Calculated properties

Crystal; Symmetry; measured; Method; R2SCAN gap without the coupling [eV]
Ca4ZrTi3Si4O20; P-1, triclinic; -; r2SCAN; 3.59
Ca2CuScO3Se; P4/nmm, tetragonal; -; r2SCAN; 1.88
C9H13F6N2O2PRu; P1, triclinic; -; r2SCAN; 3.35
TlScS2; P6_3/mmc, hexagonal; band gap = 1.51 eV (optical); r2SCAN; 1.20